Computed values

MACE-MPA-0 (machine-learned potential) run on NiSiP2 [P-4m2] finished: elastic modulus C44 = 49.14 GPa, Hill-averaged Poisson ratio = 0.341, polycrystalline longitudinal sound velocity = 5.587 km s⁻¹, S-wave velocity of the polycrystalline material = 2.746 km s⁻¹, elastic-constant Debye temperature TD = 358.1 K
HSE12s run on L12 CrPt3 finished: elastic modulus C44 = 156.0 GPa, maximum spin magnetic moment on a single atom = 3.695 μ_B, Hill-averaged Poisson ratio = 0.369, polycrystalline longitudinal sound velocity = 3.744 km s⁻¹, S-wave velocity of the polycrystalline material = 1.706 km s⁻¹, elastic-constant Debye temperature TD = 232.9 K [expt.: ordered moment = 2.88 μB (for Cr, polarized neutron diffraction)]
r²SCAN run on Cu3NbTe4 (copper niobium telluride) [I-42m] finished: elastic modulus C44 = 14.05 GPa, Hill-averaged Poisson ratio = 0.395, polycrystalline longitudinal sound velocity = 3.500 km s⁻¹, S-wave velocity of the polycrystalline material = 1.456 km s⁻¹, elastic-constant Debye temperature TD = 163.5 K
PET-OMAD-S+D3(BJ) (machine-learned potential) run on RbLiZnSe2 [I-4m2] finished: elastic modulus C44 = 21.00 GPa, Hill-averaged Poisson ratio = 0.232, polycrystalline longitudinal sound velocity = 3.663 km s⁻¹, S-wave velocity of the polycrystalline material = 2.165 km s⁻¹, elastic-constant Debye temperature TD = 254.9 K
MACE-MPA-0 (machine-learned potential) run on MgLaPd2 intermetallic [R-3m] finished: elastic modulus C44 = 27.98 GPa, Hill-averaged Poisson ratio = 0.327, polycrystalline longitudinal sound velocity = 3.871 km s⁻¹, S-wave velocity of the polycrystalline material = 1.964 km s⁻¹, elastic-constant Debye temperature TD = 233.2 K
rev-vdW-DF2 run on Pt3S4Se2 [P3m1] finished: elastic modulus C44 = 33.25 GPa, Hill-averaged Poisson ratio = 0.215
PET-MAD-S 1.6 (machine-learned potential) run on Ca3Li2Al intermetallic [P4/mmm] finished: elastic modulus C44 = 21.34 GPa, Hill-averaged Poisson ratio = 0.221, polycrystalline longitudinal sound velocity = 5.317 km s⁻¹, S-wave velocity of the polycrystalline material = 3.184 km s⁻¹, elastic-constant Debye temperature TD = 339.3 K
MACE-MPA-0 (machine-learned potential) run on Ta5VPd2 intermetallic [P-4m2] finished: elastic modulus C44 = 64.16 GPa, Hill-averaged Poisson ratio = 0.338, polycrystalline longitudinal sound velocity = 4.591 km s⁻¹, S-wave velocity of the polycrystalline material = 2.273 km s⁻¹, elastic-constant Debye temperature TD = 297.4 K